Calculated properties

PBEsol gives LaRhP in I41md (uniaxially strained by -2.4% along [110]) a cell volume per atom of 19.7 A^3/atom.

r²SCAN+rVV10 predicts that TiCo2Al5 in I4/mmm has a cell volume per atom of 13.5 A^3/atom.

r2SCAN predicts that Zn2MnN3 in Cmc21 has a cell volume per atom of 11.2 A^3/atom.

r2SCAN predicts that Hf2Ta2Rh in I4/mmm has a cell volume per atom of 18.3 A^3/atom.

r2SCAN predicts that Y5Fe2Ag in I4/mcm has a cell volume per atom of 25.3 A^3/atom.

r2SCAN gives HfTiMoCu in P4mm a cell volume per atom of 16.3 A^3/atom.

r2SCAN gives inverse Heusler Ti2FeGa in F-43m (uniaxially strained by -1.2% along [111]) a cell volume per atom of 13.7 A^3/atom.

PBEsol gives MgCdGe2As4 in I-4 a cell volume per atom of 24.8 A^3/atom.

SevenNet-0 (machine-learned potential) gives BaSnF6 in R-3m (-1% uniaxial strain along [11-20]) a cell volume per atom of 15.9 A^3/atom.

LDA predicts that BaIn2 in Imma has a cell volume per atom of 30.1 A^3/atom.

r2SCAN gives NdPa4O10 in R-3m a cell volume per atom of 13.7 A^3/atom.

r²SCAN+rVV10 predicts that AgSbS3 in R-3 has a cell volume per atom of 21.9 A^3/atom.

r²SCAN+U predicts that PbCuHgO4 in Imma has a cell volume per atom of 13.8 A^3/atom.

LDA gives NiAl7 in Fm-3m a cell volume per atom of 14.5 A^3/atom.

vdW-DF-C09 gives SrPtGa in P-6m2 a cell volume per atom of 23.5 A^3/atom.

r2SCAN gives β-GaS a cell volume per atom of 22.6 A^3/atom. As measured, it has a volume of 21.57 Å³/atom (diffraction).

r2SCAN predicts that CuAg14Au in Amm2 has a cell volume per atom of 17.0 A^3/atom.

PBEsol predicts that Cr2TaMoC4 in Pmm2 (Pmm2 configuration, 67% heteroatomic pairs) has a cell volume per atom of 9.5 A^3/atom.

r2SCAN predicts that TiWMn in I4mm has a cell volume per atom of 14.0 A^3/atom.

optB86b-vdW gives rocksalt NaF a cell volume per atom of 12.6 A^3/atom. As measured, NaF (Fm-3m) has a volume of 12.44 Å³/atom (303 K, diffraction).

PBEsol gives CdGa2SiAs4 in I-42m a cell volume per atom of 23.2 A^3/atom.

r2SCAN gives a substitutionally disordered alloy of Ta1.5Mo1.5B2 in P4/mbm a cell volume per atom of 11.9 A^3/atom.

r2SCAN gives Zr2CoRu in Fm-3m a cell volume per atom of 17.0 A^3/atom.

SCAN+rVV10 predicts that MgAg2SiS4 in I-42m (at 4 GPa) has a cell volume per atom of 20.2 A^3/atom.